[r²SCAN+U] Na3FeF6 (sodium hexafluoroferrate) (space group R-3, #148): magnetic moment = 0.0 μ_B/atom
[GW (G0W0@PBEsol)] PbTiO3 (PTO) (space group P4mm, #99), +2.25% biaxial strain in the (001) plane: calculated bandgap = 3.4 eV
[r²SCAN+rVV10] As2 Mn2 Sr1 (space group I4/mmm, #139): crystal density = 5.38 g/cm3, energy above the lowest-energy combination of other phases = -129 meV per atom, E_coh = 3.93 eV per atom
[r2SCAN meta-GGA] Ba1 Co2 O5 Sm1 (space group Pmmm, #47): crystal density = 6.96 g/cm3, energy above the lowest-energy combination of other phases = 26 meV per atom
[GW (G0W0@PBEsol)] BN (space group F-43m), +1% biaxial strain in the (111) plane: calculated minimum direct band gap = 10.83 eV [observed: BN (hexagonal (layered), P63/mmc): smallest direct gap 6.42 eV (film, 300 K, photocurrent excitation spectroscopy)]
[r2SCAN meta-GGA] H1 K2 Ni1 O5 P1 (space group P21/m, #11): crystal density = 3.07 g/cm3, E_coh = 4.59 eV per atom
[HSE06 hybrid DFT] B1 Ba4 H2 N3 (space group R-3m, #166): calculated bandgap = 2.2 eV
[DFT (PBEsol)] L12 PdAu3: crystal density = 17.72 g/cm3, ⟨dNN⟩ = 2.848 Å, unit-cell parameter a = 4.028 Å, average distance between Pd and its 12 nearest neighbours = 2.848 Å, average distance between Au and its 12 nearest neighbours = 2.848 Å
[PBEsol+DMFT at 600 K with a fixed double counting] Se1 Te1 V1 (space group P3m1, #156), double counting: fixed, kelvin: 600: share of the density of states projected onto magnetic ions at the poorer gap edge in dynamical mean-field theory (0 if there is no gap or a wide band sets it) = 0.0 %
[r2SCAN meta-GGA] NpRh2GaSi (space group P4/nmm): crystal density = 10.37 g/cm3, energy above the lowest-energy combination of other phases = -26 meV per atom, E_coh = 5.48 eV per atom, DOS at EF = 0.62 per eV per atom
[HSE06 hybrid DFT] Hf3 Pt3 Sb4 (space group I-43d, #220): calculated bandgap = 1.2 eV
[r2SCAN meta-GGA] Co9NiH2 (space group P4/m): E_form = 0.1 eV per atom
[r2SCAN meta-GGA] Rh1 Sn2 (space group Cmce, #64): mean atomic volume = 20 Å3/atom [observed: Rh1 Sn2 (I4/mcm): volume 19.25 Å³/atom (diffraction)]
[GFN1-xTB (tight binding)] zinc-blende BP (space group F-43m), +1.5% uniaxial strain along [111]: calculated minimum direct band gap = 2.898 eV [observed: BP (F-43m): smallest direct gap 4.25 eV (film, photo- and electroreflectance)]
[r2SCAN meta-GGA] As1 Tc1 (space group P-62c, #190): net transport spin polarization along the majority-spin direction = 0.0 %, smallest principal plasma frequency = 1.66 eV, largest principal plasma frequency = 2.31 eV, resistivity × mean free path (ρλ) = 34.5 10⁻¹⁶ Ω m², best-axis resistivity scaling figure of merit ρ0 × λ = 22.3 10⁻¹⁶ Ω m², ρλ along the worst axis = 47.6 10⁻¹⁶ Ω m²
[r2SCAN meta-GGA] Cu3 Ni1 Si4 Y4 (space group P63/mmc, #194): integrated solar absorptance A_sol of an optically flat surface = 43 %, plasmonic figure of merit −ε′/ε″ at 633 nm = 0.59, reflectance (633 nm) = 57 %, reflectivity difference ΔR between polarisations at λ = 633 nm = 23 points, ratio of the second-largest to the largest principal plasma energy = 1
[PET-OMAD-S (machine-learned potential)] B1 magnesium sulfide, at 5 GPa: Voigt–Reuss–Hill shear modulus = 65.86 GPa, Hill-averaged Young's modulus = 164.1 GPa, elastic stiffness c11 = 205.5 GPa, elastic stiffness c12 = 58.35 GPa, elastic stiffness c44 = 61.18 GPa, VRH Poisson's ratio = 0.245
[rev-vdW-DF2] PbSe (space group Cmcm), sheet, 2 layers: cleavage energy = 0.5 J/m2
[HSE06@PBE] Se1 Te1 W1 (space group P-6m2, #187): calculated bandgap = 1.1 eV
[DFT (PBEsol)] Ba1 O6 Pb1 Ti2 (space group P4/mmm, #123), at 15 GPa: lowest optical phonon frequency at Γ (imaginary shown as negative) = 27.07 cm^-1
[DFT (PBE)] Rh (rhodium metal): density of states within about 0.2 eV of the Fermi energy = 1.374 states/eV per atom, mean Fermi speed = 5.817 10⁵ m/s
[DFT (PBEsol)] marcasite-type osmium diantimonide: unit-cell parameter a = 5.956 Å, unit cell dimension b = 6.689 Å, lattice parameter c = 3.205 Å, crystal density = 11.28 g/cm3, ⟨dNN⟩ = 2.622 Å [observed: a = 5.912, c = 3.196 Å (on the paper's own axes), density 11.31 g/cm³ (loellingite)]
[PET-OMat-S+D3(BJ) (machine-learned potential)] SnSSe, sheet, two layers, turned 180°, Se over Se: bilayer binding energy = 0.324 J/m2
[r2SCAN meta-GGA] Li2MoO4 (lithium molybdate) (space group I-42m, #121): crystal density = 3.10 g/cm3, energy above the lowest-energy combination of other phases = 60 meV per atom, E_coh = 5.14 eV per atom [observed: Li2MoO4 (R-3): density 3.03 g/cm³ (single crystal)]
[r²SCAN+D4] WTe2 (tungsten ditelluride) (space group P-6m2, #187): crystal density = 8.52 g/cm3, energy above the lowest-energy combination of other phases = 60 meV per atom [observed: WTe2 (orthorhombic, Pmn21): density 9.51 g/cm³]
[WC] fluorite-type CoSi2 (space group Fm-3m), neutral Co vacancy, 24-atom cell: density of states within about 0.4 eV of the Fermi energy = 0.356 states/eV per atom
[DFT (PBEsol)] layered LiRhO2 (space group R-3m): unit-cell parameter a = 3.047 Å, lattice parameter c = 13.89 Å, crystal density = 6.326 g/cm3, ⟨dNN⟩ = 2.079 Å [observed: a = 3.018, c = 14.2 Å (powder)]
[PBEsol+DMFT at 600 K] Be1 F4 Mn1 (space group Cmcm, #63), double counting: following, kelvin: 600: share of the density of states projected onto magnetic ions at the poorer gap edge in dynamical mean-field theory (0 if there is no gap or a wide band sets it) = 83 %, mean long-time local moment on manganese in dynamical mean-field theory = 4.9 μ_B
[r²SCAN+U] Ni1 O6 Sc1 Sr2 (space group Fm-3m, #225): calculated bandgap = 0.0 eV
[PBE0@PBE] ZnO (zinc oxide), +1.5% uniaxial strain along [0001]: calculated bandgap = 3.3 eV [observed: unstrained ZnO (hexagonal, P63mc): band gap 3.3 eV]
[r2SCAN meta-GGA] K2 O6 Tc1 U1 (space group P4/mmm, #123): mean atomic volume = 14 Å3/atom
[DFT (PBE)] H3 La1 Rh1 (space group Pm-3m, #221): crystal density = 7.42 g/cm3, energy above the lowest-energy combination of other phases = -103 meV per atom, E_coh = 3.91 eV per atom, DOS at EF = 0.34 per eV per atom